- Dy₂AsO₂ (I4/mmm), on the lattice of Sc2AsO2: mBEEF density of states within about 0.2 eV of the Fermi energy 0.454 states/eV per atom, spin polarization around the Fermi energy -68.62 %, largest on-site spin moment 4.666 μB
- V₂Se (vanadium selenide) (P4/nmm): HSE06+D3(BJ) density of states within about 0.2 eV of the Fermi energy 0.455 states/eV per atom
- TiAgB (titanium silver boride) (Cmcm), +1.2% biaxial strain in the (100) plane: TM density of states within about 0.2 eV of the Fermi energy 0.424 states/eV per atom, strain energy 2.733 meV atom⁻¹, mean biaxial stress (tension positive) 2.981 GPa
- In2AlP3 (I4/mmm), on the lattice of In2AlAs3: LDA density of states within about 0.2 eV of the Fermi energy 0.523 states/eV per atom
- (100)-oriented intermetallic Ca₂Au₂Cu surface (Immm), 6.3 Å film: r²SCAN (remark: doubtful) density of states within about 0.2 eV of the Fermi energy 0.605 states/eV per atom
- LaRu₂AsP (I4mm): r²SCAN density of states within about 0.2 eV of the Fermi energy 0.510 states/eV per atom
- TaAsS (Immm): r²SCAN density of states within about 0.2 eV of the Fermi energy 0.542 states/eV per atom
- intermetallic Sc₅IrZn₄ (P4/mmm): BLYP density of states within about 0.2 eV of the Fermi energy 0.840 states/eV per atom
- L12 Ni3Fe (Pm-3m), +4.5% biaxial strain in the (111) plane: PBEsol density of states within about 0.2 eV of the Fermi energy 0.752 states/eV per atom, spin polarization around the Fermi energy -59.57 %, largest on-site spin moment 2.902 μB, strain energy 53.79 meV atom⁻¹, mean biaxial stress (tension positive) 16.25 GPa [lab value: unstrained Ni3Fe (Pm-3m): ordered moment = 2.75 μB (for Fe, neutron diffraction)]
- Ni3AuSe (Pm-3m): WC density of states within about 0.2 eV of the Fermi energy 0.548 states/eV per atom, elastic constant C11 309.5 GPa, elastic constant C12 38.83 GPa, elastic constant C44 -13.05 GPa
- Sr2BeAs2 (Cmc21), on the lattice of Sr2BeP2: revTPSS density of states within about 0.2 eV of the Fermi energy 0.095 states/eV per atom
- ordered BaIn₀.₅Al₁.₅ (Cm): r²SCAN density of states within about 0.2 eV of the Fermi energy 0.118 states/eV per atom